Calculated properties

[r2SCAN] W3NiB3 in Cmcm: mass density = 14.85 g cm⁻³, formation energy with respect to competing phases = -8 meV/atom, cohesive energy Ec = 7.17 eV/atom, DOS at the Fermi level = 0.28 per eV per atom
[r2SCAN] RbTlTiO3 in Cmcm: electronic contribution to the dielectric constant = 3.84, lowest zone-centre optical mode frequency = 43 1/cm, ω_max(Γ) with LO–TO splitting = 842 1/cm
[r2SCAN] Na2SrPt3H9 in P-3m1: mass density = 8.05 g cm⁻³, formation energy with respect to competing phases = 46 meV/atom, cohesive energy Ec = 3.27 eV/atom, DOS at the Fermi level = 0.12 per eV per atom
[r2SCAN] SrAuN in C2/m: mass density = 7.65 g cm⁻³, formation energy with respect to competing phases = 97 meV/atom, cohesive energy Ec = 3.94 eV/atom, DOS at the Fermi level = 0.05 per eV per atom
[r2SCAN+rVV10] Lu2CdTe4 in Fd-3m: formation energy with respect to competing phases = 10 meV/atom
[r2SCAN] Sr4CoFeN4 in Cm: net magnetic moment μ = 0.0 Bohr magnetons per atom
[r2SCAN] Zr3Te in I-4: formation energy per atom = -0.6 eV/atom
[r2SCAN] Th2Pd2Sn in Cmmm: mass density = 10.91 g cm⁻³, cohesive energy Ec = 5.52 eV/atom, DOS at the Fermi level = 0.701 per eV per atom
[r2SCAN+U] NaCuFeF6 in Pc: mass density = 3.91 g cm⁻³, formation energy with respect to competing phases = 22 meV/atom
[r2SCAN+rVV10] β-TeO2 (remark: without LO-TO splitting): maximum zone-center phonon frequency (no LO-TO splitting) = 755 1/cm; vs observed: TeO2 (P41212): highest zone-centre phonon 786 cm⁻¹ (at 85 K, by Raman scattering, on a single crystal)
[r2SCAN+rVV10] NbS3 in P21/m: mass density = 4.32 g cm⁻³, formation energy with respect to competing phases = 49 meV/atom, cohesive energy Ec = 4.92 eV/atom, DOS at the Fermi level = 0.29 per eV per atom; vs observed: NbS3 (distorted ZrSe3 type, P-1): density 4.143 g/cm³
[r2SCAN] Li4Cr2O5 in C2/m: formation energy per atom = -2.3 eV/atom